Simulation summary

Compound & Symmetry & System & Method & Remark & ω$_{max}$(Γ) [1/cm] & experiment \\
\hline
dhcp palladium & - & - & PBE & without LO-TO splitting & 211 & - \\
hcp Cd & P63/mmc & at 2 GPa & PBE+D4 & without LO-TO splitting & 130 & - \\
KLa$_5$O$_{18}$Ti$_5$ & R3, no. 146 & - & r2SCAN & without LO-TO splitting & 806 & - \\
β-brass (CuZn) & Pm-3m & +1% biaxial strain in the (111) plane & SevenNet-0 (machine-learned potential) & without LO-TO splitting & 187 & - \\
BaMg$_2$P$_2$ & P-3m1, no. 164 & - & PBEsol & without LO-TO splitting & 302 & - \\
B20 rhenium monosilicide & - & - & PBEsol & without LO-TO splitting & 450 & - \\
gallium(II) sulfide & C2/m, no. 12 & - & r2SCAN+rVV10 & without LO-TO splitting & 366 & GaS (layered hexagonal, P63/mmc): highest zone-centre phonon 359 cm⁻¹ (Raman spectroscopy) \\
ordered Ta$_{0.5}$Nb$_{0.5}$W & F-43m, no. 216 & - & PET-OMAD-S (machine-learned potential) & without LO-TO splitting & 228 & - \\
cubic rubidium sulfide & - & - & PET-OMAD-S (machine-learned potential) & without LO-TO splitting & 146 & - \\
AsO$_4$P & P2$_1$, no. 4 & - & r2SCAN & without LO-TO splitting & 1151 & - \\
AgCu$_2$Rh & P4/mmm, no. 123 & - & MACE-MPA-0 (machine-learned potential) & without LO-TO splitting & 215 & - \\
Na2ThF6 & P321 & - & r2SCAN & without LO-TO splitting & 459 & - \\